Calculated properties

Task: estimate the r²SCAN result for Ca3GeO4Cl2 (Pnma) (at 300 K).
Answer: size of cubic forces relative to harmonic forces in per cent for classical thermal motion 17, percentage contribution of four-phonon processes to the scattering of heat-carrying phonons 14 and percentage of κ_lat carried by phonon coherences 39

Q: What does r²SCAN give for Y6As3P2Se (C2/m)?
A: The compression modulus is 86 GPa.

Q: What does r²SCAN give for PtCo4Sc5 (P4/mmm)?
A: The logarithmic volume derivative of the magnetic moment is 1.98 and the modulus of hydrostatic compression is 109 GPa.

Task: estimate the r²SCAN result for AlNi5Fe2 (I4/mmm).
Answer: reflectance at a wavelength of 450 nm 61 %, reflectance at a wavelength of 550 nm 63 %, reflectance at a wavelength of 633 nm 62 % and reflectance at a wavelength of 650 nm 62 %

Q: What does SevenNet-l3i5 (machine-learned potential) give for MgSnS2 (P3m1)?
A: The c44 is 8.62 GPa, the Poisson's ratio (Voigt–Reuss–Hill average) is 0.372, the isotropic aggregate VP is 4.050 km/s, the transverse sound velocity vt of the polycrystalline aggregate is 1.826 km/s and the Debye temperature (elastic) is 208.8 K.

Q: What does HISS give for V3WC4 (Pmm2)?
A: The density of electronic states g(E) within roughly 0.2 eV on either side of the Fermi level is 0.396 states/eV per atom.

Q: What does PBEsol give for SnSr6O8 (Fm-3m) (remark: without LO-TO splitting)?
A: The highest phonon wavenumber at q = 0 (without LO–TO splitting) is 484 cm⁻¹.

Q: What does LDA give for AlB2N2P (I-4m2) (at 20 GPa)?
A: The cell volume per atom is 8.5 A^3/atom.

Q: What does r2SCAN+D4 give for Ba4PoTe3 (Pm-3m) ((001)-plane biaxial strain: +2.4%)?
A: The elastic strain energy is 11.67 meV/atom and the average in-plane normal stress (+ tensile, − compressive) is 1.648 GPa.

Task: estimate the r²SCAN result for Ga5Cu6Ba3 (Immm).
Answer: Drude plasma frequency 3.43 eV, RMS Fermi velocity 4.00 ×10⁵ m/s, ρ0λ product 19.5 ×10⁻¹⁶ Ω m², lowest plasma frequency ωp 2.43 eV, max. plasma freq. 4.46 eV and product of bulk resistivity and mean free path (ρ0λ) along the optimal axis 12.2 ×10⁻¹⁶ Ω m²

Task: estimate the r²SCAN result for Ca7Tl3N2 (Cmmm).
Answer: modulus of rigidity (G) 33 GPa and Young's modulus of elasticity 80 GPa

Q: What does r²SCAN give for HfOS (P2_13) (remark: no self-trapped carrier was found)?
A: The STH binding energy is 0.00 eV.

Task: estimate the r2SCAN+rVV10 result for ZrTlS2Cl (P2_1/m).
Answer: cell volume per atom 26.0 A^3/atom

Q: What does r²SCAN give for In5Pt6B2 (P-62m)?
A: The Bader volume averaged over Pt sites is 20.4 Å³, the Bader volume averaged over In sites is 18.1 Å³ and the Bader volume averaged over B sites is 6.2 Å³.

Task: estimate the TPSS result for fcc Rh ((110)-plane biaxial strain: +1%).
Answer: calculated Eg 0.00 eV
As measured, unstrained Rh (Fm-3m) has a band gap of 0 eV (a metal, no gap).

Q: What does PBEsol give for CaCs2I3Cl (Immm) (remark: doubtful)?
A: The direction-averaged hole mass mh (harmonic mean) is 1.419 m_e.

Q: What does r²SCAN give for Rh2BaSi2 (Fddd)?
A: The volume-specific absorption cross-section σ_abs/V of a small sphere in H₂O (400–700 nm) is 23 μm²/μm³ and the volume-specific absorption cross-section σ_abs/V of a small sphere in H₂O (700–1350 nm) is 8.8 μm²/μm³.

Q: What does HSE06 give for neutral interstitial O (O_i) in AlCr2VB4 (Pmmm) (calculated in a cell of 32 atoms)?
A: The density of electronic states g(E) within roughly 0.4 eV on either side of the Fermi level is 0.242 states/eV per atom.

Q: What does r²SCAN give for AlGa2B2P5 (R3m)?
A: The cell volume per atom is 16.8 A^3/atom.

Q: What does r²SCAN give for SnNi2Mg (P6_3/mmc)?
A: The density of states at the Fermi level is 0.46 per eV per atom.

Task: estimate the SevenNet-l3i5 (machine-learned potential) result for K5PS (P4/mmm).
Answer: compression modulus 17 GPa

Q: What does r²SCAN give for NiSr2Si3 (Fmmm)?
A: The modulus of rigidity (G) is 49.4 GPa, the Young's modulus of elasticity is 120 GPa, the Poisson ratio (ν) is 0.21, the ρ_calc is 3.97 g/cc, the modulus of hydrostatic compression is 68.0 GPa and the elastic anisotropy index Aᵁ is 0.33.

Task: estimate the r2SCAN0 result for GaTi2 (P6_3/mmc).
Answer: magnetic moment per atom 0.28 Bohr magnetons per atom

Q: What does r²SCAN give for Zn3Pd4Ca2 (Cmce)?
A: The Bader volume averaged over Ca sites is 13.3 Å³, the Bader volume averaged over Pd sites is 22.0 Å³ and the Bader volume averaged over Zn sites is 14.8 Å³.